First-principles data

| Crystal | Symmetry | Case | experiment | Theory | Remark | Result |
|---|---|---|---|---|---|---|
| Be2(BO3)F | R-3c | 300 K | - | DFT (r2SCAN) | - | isochoric heat capacity per unit volume 2.19 MJ/(m³ K) |
| dibarium silicate (Ba2SiO4) | Fddd | - | Ba2SiO4 (Pnma): highest zone-centre phonon 910 cm⁻¹ (powder, Raman) | DFT (PBEsol) | without LO-TO splitting | highest optical phonon frequency at Γ 855 1/cm |
| W(110) deposited on Zr-terminated SrZrO3(101) | - | - | - | r2SCAN+rVV10 | - | vertical distance across the interface 1.75 Å |
| La2RhAgZn | P21/m | - | - | DFT (r2SCAN) | - | EFG Vzz (Rh) -15.4 ×10²¹ V/m²; quadrupole asymmetry parameter for rhodium 0.38; EFG Vzz (Ag) 6.61 ×10²¹ V/m²; quadrupole asymmetry parameter for silver 0.70; EFG Vzz (Zn) -5.22 ×10²¹ V/m²; quadrupole asymmetry parameter for zinc 0.05 |
| Ni2Pd3 | P-3m1 | double counting: fixed, bands: r2scan, kelvin: 600 | - | r2SCAN+DMFT at 600 K with a fixed double counting, paramagnetic | - | DMFT gap in the paramagnetic phase 0.0 eV; max. long-lived local moment mz (DMFT, PM phase) 0.65 μB; highest DMFT-calculated instantaneous local moment along the quantization axis 1.06 μB |
| KVCl4 | I41/amd | - | - | r2SCAN+U+rVV10 shifted to the HSE06 gap | - | ordinary refractive index at 589 nm 1.65; nc(589 nm) 1.69 |
| ScCu4P2 | R-3m | (11-20) surface, 5.9 Å film | - | r2SCAN+rVV10 | - | calculated band-gap energy 0.00 eV |
| Y5AuZn4 | P4/mmm | - | - | DFT (r2SCAN) | - | imaginary part of the interband dielectric function at 0.5 eV 34; imaginary part of the interband dielectric function at 0.75 eV 27; imaginary part of the interband dielectric function at 1 eV 20; imaginary part of the interband dielectric function at 1.25 eV 19; imaginary part of the interband dielectric function at 1.5 eV 20; imaginary part of the interband dielectric function at 2 eV 15 |
| Rb4CdU3O12 | Im-3m | - | - | DFT (r2SCAN) | - | energy separation ΔE to the next valence band 0.00 eV |
| La2InSi | Amm2 | - | - | DFT (r2SCAN) | - | B/G 1.68; longitudinal acoustic velocity 4.09 km s⁻¹; transverse speed of sound 2.36 km s⁻¹; average sound velocity 2.62 km s⁻¹; TD 253 K; κL,min 0.52 W/m-K |
| magnesium selenate (MgSeO4) | Pnma | Ba dopant on a Mg site (Ba_Mg), 1 of 8 replaced | - | hybrid DFT (HSE06) | - | a-axis length 9.114 Å; unit-cell edge length b 7.088 Å; c 5.122 Å; average distance from the dopant site to its 6 nearest neighbors 2.587 Å; relative change in mean atomic volume 9.283 % |
| HfPSe | Immm | - | - | DFT (r2SCAN) | - | R(450 nm) 43 %; R(550 nm) 37 %; R(633 nm) 34 %; R(650 nm) 34 % |